ZnCo3Ca2 (space group No. 166) / PBEsol+DMFT / electronic heat capacity coefficient γ 118.44 mJ/(mol K²)
PdHfGe (space group No. 186) / PBEsol+DMFT / electronic heat capacity coefficient γ 2.178 mJ/(mol K²)
CoB (space group No. 62) / PBEsol+DMFT / electronic heat capacity coefficient γ 0.482 mJ/(mol K²); vs experiment: Sommerfeld coefficient 0.66 mJ/(mol K²)
L10 PtNi (space group P4/mmm) / PBEsol+DMFT / electronic heat capacity coefficient γ 13.666 mJ/(mol K²); vs experiment: Pt0.5Ni0.5 (alloy, disordered fcc, Fm-3m): Sommerfeld coefficient 12.81 mJ/(mol K²) (polycrystal, disordered, low-temperature specific heat)
BiCo4In4Sb3 (space group No. 215) / PBEsol+DMFT / electronic heat capacity coefficient γ 16.82 mJ/(mol K²)
Rh2Ir3La (space group No. 65) / PBEsol+DMFT / electronic heat capacity coefficient γ 20.298 mJ/(mol K²)
LaNiO3 (space group R-3c) / PBEsol+DMFT / electronic heat capacity coefficient γ 9.265 mJ/(mol K²); vs experiment: Sommerfeld coefficient 11.7 mJ/(mol K²) (on a single crystal)
Mn8PtPdCo2 (space group No. 12) / PBEsol+DMFT / electronic heat capacity coefficient γ 171.7 mJ/(mol K²)
Ti2CoS4 (space group No. 12), (100) face, 5.5 Å thick film / PBEsol+DMFT / electronic heat capacity coefficient γ 47.761 mJ/(mol K²)
NiPd2V (space group No. 123), using the VPd2Au cell parameters / PBEsol+DMFT / electronic heat capacity coefficient γ 31.456 mJ/(mol K²)
IrTiSr (space group No. 129), (100) face, 4.3 Å thick film / PBEsol+DMFT / electronic heat capacity coefficient γ 8.028 mJ/(mol K²)
Au4Ag3CuO8 (space group No. 6) / PBEsol+DMFT / electronic heat capacity coefficient γ 10.50 mJ/(mol K²)
PdNb8, (001)-oriented slab, film thickness ~14 Å, {110}-oriented with respect to the parent cubic axes, Ta in place of the outermost Nb / PBEsol+DMFT / electronic heat capacity coefficient γ 23.031 mJ/(mol K²)
Pt3Nb (space group No. 123) / PBEsol+DMFT / electronic heat capacity coefficient γ 7.784 mJ/(mol K²)
Hf2NiP (space group P21/m) / PBEsol+DMFT / electronic heat capacity coefficient γ 5.960 mJ/(mol K²)
AuNb2 (space group No. 140) / PBEsol+DMFT / electronic heat capacity coefficient γ 6.726 mJ/(mol K²)
Co3Si (space group Cmcm) / PBEsol+DMFT / electronic heat capacity coefficient γ 48.16 mJ/(mol K²)
W7Ti2 (space group No. 164) / PBEsol+DMFT / electronic heat capacity coefficient γ 17.514 mJ/(mol K²)
gamma-Nb4N3 (space group No. 139) / PBEsol+DMFT / electronic heat capacity coefficient γ 8.211 mJ/(mol K²)
Ir2FeHf3 (space group No. 123), +2.4% biaxial strain parallel to (001), zero out-of-plane strain / PBEsol+DMFT / electronic heat capacity coefficient γ 31.224 mJ/(mol K²)
Al4SnCo7 (space group No. 164) / PBEsol+DMFT / electronic heat capacity coefficient γ 97.43 mJ/(mol K²)
GaRu3 (space group No. 225), using the Co3Ga cell parameters / PBEsol+DMFT / electronic heat capacity coefficient γ 14.788 mJ/(mol K²)
Co7Rh (space group No. 187), -1.2% (11-20) biaxial strain / PBEsol+DMFT / electronic heat capacity coefficient γ 105.92 mJ/(mol K²)
Pd12V2TiZr (space group No. 139) / PBEsol+DMFT / electronic heat capacity coefficient γ 143.92 mJ/(mol K²)